Calculated properties

ZrTi2Ga2 intermetallic [P4/mbm] was studied in r2SCAN meta-GGA, where its nearest neighbours (Ga–Ga) equals 2.53 Å, its nearest neighbours (Ti–Ga) equals 2.65 Å and its nearest neighbours (Zr–Ga) equals 2.91 Å.

Within r2SCAN+rVV10 with HSE06 band edges, N on O's site in PrOBr [P4/nmm] is found to have an emission width at 300 K (electron capture at charge 0) of 0.53 eV.

La2InTe [P4/mmm] was studied in r2SCAN+rVV10, where its shear modulus equals 26 GPa and its Young's modulus equals 66 GPa.

Within r2SCAN+rVV10 shifted to the HSE06 gap, NaCu2ThCl8 (sodium copper thorium chloride) [P-1] is found to have a refractive index at 589 nm (at 51° from c) of 1.65, a refractive index at 589 nm (at 48° from a) of 1.81 and a refractive index at 589 nm (at 41° from b) of 1.88.

CoIrS4 (cobalt iridium sulfide) [P21/c] was studied in r2SCAN meta-GGA, where its log moment slope with log volume equals 0.26 and its hydrostatic bulk modulus equals 137 GPa.

SrCu2ZnGa intermetallic [Imm2] was studied in r2SCAN meta-GGA, where its elastic constant (C11) equals 103 GPa, its elastic constant (C12) equals 34.3 GPa, its elastic constant (C13) equals 66.0 GPa, its elastic constant (C22) equals 109 GPa, its elastic constant (C23) equals 52.7 GPa and its elastic constant (C33) equals 86.4 GPa.

Within r2SCAN meta-GGA, SrMg2FeH8 (strontium magnesium iron hydride) [P-3m1] (for T = 300 K) is found to have a lattice thermal conductivity of 7.1 W/(m K), an isotopically pure lattice thermal conductivity of 7.3 W/(m K), a lattice thermal conductivity in 100 nm grains of 4.9 W/(m K), a lattice thermal diffusivity of 3.5 mm²/s, an isochoric heat capacity of 2.05 MJ/(m³ K) and a heat capacity weighted anharmonic linewidth percent of frequency of 2.7.

Within r2SCAN+rVV10, NaPbBiBr6 (sodium lead bismuth bromide) [P-31c] is found to have a quadrupole coupling size (Br) of 148 MHz and a highest NQR line (Br) of 81.9 MHz.

Within r2SCAN+rVV10, YbMg2Sb2 (ytterbium magnesium antimonide) [P-3m1] is found to have a volume of 27.5 Å³ per atom. Experimentally, it has a volume of 28.24 Å³/atom (diffraction).

K4SnO4 (potassium tin oxide) [P-1] was studied in r2SCAN meta-GGA, where its bulk over shear modulus equals 2.46, its longitudinal sound speed equals 4.36 km/s, its transverse sound speed equals 2.24 km/s, its mean sound speed equals 2.51 km/s, its Debye temperature equals 275 K and its minimum lattice thermal conductivity equals 0.67 W/(m K).

NbAg4Zn5 intermetallic [P4/mmm] was studied in r2SCAN meta-GGA, where its states at the Fermi level equals 0.30 per eV per atom.

Within r2SCAN+rVV10, Ca2Pt2Bi3 [C2/m] is found to have a bulk modulus of 71 GPa.

Ba4SnP4 [P42/nmc] was studied in r2SCAN+rVV10, where its bulk modulus equals 43 GPa.

Mg6PtAu intermetallic [R-3m] was studied in r2SCAN meta-GGA, where its states at the Fermi level equals 0.27 per eV per atom.

Fluorine replacing oxygen (F_O) in Sr4SbAsO [I4mm] was studied in r2SCAN+rVV10 with HSE06 band edges (remark: further charges may be stable), where its transition level above valence band (+1/0) equals 1.73 eV and its transition level below conduction band (+1/0) equals 0.01 eV.

A sheet of RhBr3 [C2/m] (2 layers) was studied in rVV10, where its surface ionization energy equals 6.16 eV.

Within r2SCAN meta-GGA, TaTi2Si3 [P2/m] is found to have a formation energy of -0.43 eV per atom.

CsCd4As3 (cesium cadmium arsenide) [P4/mmm] was studied in an optimally tuned hybrid with spin-orbit coupling, where its calculated band gap equals 0.75 eV.

RhF4 (rhodium fluoride) [Fdd2] (for T = 300 K) was studied in r2SCAN meta-GGA, where its median speed (heat carriers along the worst direction) equals 1.5 km/s and its median lifetime (heat carriers along the worst direction) equals 18 ps.

SrLaFeRuO6 [Pc] was studied in r2SCAN+U, where its shear modulus equals 74.3 GPa, its Young's modulus equals 196 GPa, its Poisson ratio equals 0.32, its density equals 6.52 g/cm³, its hydrostatic bulk modulus equals 177 GPa and its universal anisotropy index equals 0.15.

MgCo2Ga2 intermetallic [P4/mbm] was studied in r2SCAN meta-GGA, where its field gradient Vzz (Mg) equals 2.51 ×10²¹ V/m², its field gradient's asymmetry (Mg) equals 0.00, its quadrupole coupling size (Mg) equals 12.1 MHz, its highest NQR line (Mg) equals 3.63 MHz, its field gradient Vzz (Co) equals -4.60 ×10²¹ V/m² and its field gradient's asymmetry (Co) equals 0.37.

PbCd2S3 (lead cadmium sulfide) [C2/c] (same cell size and shape as PbCd2Se3) was studied in HSE06 hybrid DFT, where its calculated smallest direct gap equals 2.011 eV.

WMnRh2 [P4/mmm] was studied in r2SCAN meta-GGA, where its reflectance (450 nm) equals 62 %, its reflectance (550 nm) equals 63 %, its reflectance (633 nm) equals 62 % and its reflectance (650 nm) equals 61 %.

Within r2SCAN meta-GGA, LaRh3BAs [Cmcm] is found to have a unscreened plasma energy of free electrons of 2.40 eV, a least unscreened plasma energy over polarisations of 2.30 eV, a lowest plasmon of 12.80 eV, a sunlight absorbed by an opaque piece of 51 %, a daylight through a 10 nm film of 26 % and a width of hyperbolic range of 0.00 eV.

Sr3Zn3Al8 intermetallic [Immm] was studied in r2SCAN meta-GGA, where its width of hyperbolic range equals 0.00 eV and its mean interband ε2 from 800 to 2500 nm equals 45.

Holes in vimsite (CaB2O2(OH)4) was studied in r2SCAN with spin–orbit coupling, where its highest power factor over relaxation time (300 K) equals 14 ×10¹⁰ W/(m K² s), its highest power factor over relaxation time (600 K) equals 22 ×10¹⁰ W/(m K² s) and its highest power factor over relaxation time (900 K) equals 23 ×10¹⁰ W/(m K² s).

Sr3Ni4Cu2P6 (strontium nickel copper phosphide) [Immm] was studied in r2SCAN meta-GGA, where its interband ε2 (0.5 eV) equals 74, its interband ε2 (0.75 eV) equals 40, its interband ε2 (1 eV) equals 20, its interband ε2 (1.25 eV) equals 13, its interband ε2 (1.5 eV) equals 9.7 and its interband ε2 (2 eV) equals 7.6.

Within r2SCAN meta-GGA, HoAsSe [Pnma] (for T = 600 K) (remark: metallic, and in good metals electrons carry most of the heat; the lattice part leaves out scattering by electrons, so may be too high) is found to have a lattice thermal conductivity of 2.7 W/(m K), an isotopically pure lattice thermal conductivity of 2.8 W/(m K), a lattice thermal conductivity in 100 nm grains of 2.4 W/(m K), a lattice thermal diffusivity of 1.5 mm²/s, an isochoric heat capacity of 1.87 MJ/(m³ K) and a heat capacity weighted anharmonic linewidth percent of frequency of 1.8.

Aluminum replacing titanium (Al_Ti) in TiSn9O20 (titanium tin oxide) [C2/m] was studied in r2SCAN with HSE06 band edges (remark: further charges may be stable), where its zero phonon line (electron capture at charge 0) equals 2.35 eV, its relaxation energy (electron capture at charge 0) equals 1.05 eV, its mean phonon energy (electron capture at charge 0) equals 59 meV, its lower bound on the Huang Rhys factor (electron capture at charge 0) equals 17.8, its classical barrier to nonradiative capture (electron capture at charge 0) equals 0.39 eV and its emission peak if radiative (electron capture at charge 0) equals 1.29 eV.

A (0001) slab of Ti2CO [R3m] (O termination above Ti) was studied in r2SCAN meta-GGA, where its work function equals 6.29 eV.

CsLiGeF6 [P312] (-1.5% biaxial strain parallel to (0001)) was studied in HSE06+BSE, where its binding energy of the lowest direct exciton equals 2.937 eV, its energy of the lowest bright exciton equals 6.518 eV and its refractive index at 589 nm with excitons equals 1.480.

A two-dimensional structure of SiTe [Cmc21] (3-layer) was studied in SCAN+rVV10, where its cleavage energy equals 0.28 J/m².